DFT results

| Formula | Symmetry | System | Functional | Remark | Result | lab value |
|---|---|---|---|---|---|---|
| AgBiS2 | Pnma | - | r²SCAN+D4 | - | theoretical density 6.40 g/cm^3; energy relative to competing phases 32 meV per atom | AgBiS2 (matildite, P-3m1): density = 6.9 g/cm³ |
| CsKTeS<sub>2</sub> | Cmc2<sub>1</sub> | - | r²SCAN+rVV10 | - | calculated E<sub>g</sub>^dir 1.25 eV | - |
| HAlO<sub>2</sub> | Pmn2<sub>1</sub> | +1.5% biaxial strain in the (001) plane | r²SCAN+rVV10 | - | E(ε) − E(0) 3.876 meV per atom; average in-plane stress (tensile positive) 6.318 GPa | - |
| LaMnSbO | P4/nmm | - | r²SCAN+rVV10 | - | J<sub>s</sub> 0.00 T | - |
| Co<sub>2</sub>U<sub>5</sub>Ge<sub>2</sub>N<sub>8</sub> | I4/mmm | - | GGA-PBE | - | total magnetic moment per atom 0.17 Bohr magnetons per atom | - |
| HgAl<sub>2</sub>O(BO<sub>3</sub>)<sub>2</sub> | R32 | - | r²SCAN with spin-orbit coupling | - | r²SCAN band gap including spin–orbit coupling 3.06 eV | - |
| Ca<sub>2</sub>H<sub>3</sub>NO<sub>6</sub> | P-62m | - | GGA-PBEsol | doubtful: two programs disagree under PBEsol | softest optical mode frequency at q = 0 (negative if unstable) 12.40 cm⁻¹ | - |
| aluminum antimonate | P-42<sub>1</sub>m | - | HSE | - | calculated E<sub>g</sub>^dir 3.74 eV | - |
| TaNbMoC<sub>2</sub> | R3m | on the lattice of ZrNbMoC2 | GGA-PBEsol | - | out-of-plane (c-axis) ρλ product 7.504 10⁻¹⁶ Ω m² | - |
| α-V2O5 | Pmmn | - | r²SCAN | - | theoretical density 3.39 g/cm^3; energy relative to competing phases 9 meV per atom; E<sub>coh</sub> 5.83 eV atom⁻¹ | density = 3.357 g/cm³, cohesive energy = 5.629 eV per atom (orthorhombic, atomization energy at 0 K) |
| MnO(OH) | Pmn21 | - | r²SCAN+U | - | calculated E<sub>g</sub>^dir 1.77 eV | - |
| B<sub>2</sub>NP | P-4m2 | +4.5% uniaxial strain along [001] | GW (G₀W₀@LDA) | - | calculated band-gap energy 1.73 eV | - |
| InAlP2 | P3m1 | +1.6% biaxial strain in the (0001) plane | GLLB-SC | - | orientationally averaged effective hole mass (harmonic average) 0.379 mₑ | - |
| GeBi2Te4 | R-3m | sheet, 2 layers | LDA | - | cleaving energy 0.28 J/m2 | - |
| Cs<sub>2</sub>Pt<sub>3</sub>Po<sub>4</sub> | Fmmm | - | r²SCAN+rVV10 | - | volume 34.8 Å³ per atom | - |
| SnB<sub>2</sub>O<sub>3</sub>F<sub>2</sub> | P31m | - | DD-RSH-CAM with spin-orbit coupling | - | calculated band-gap energy 7.14 eV | band gap = 5.1 eV (powder, UV-vis reflectance) |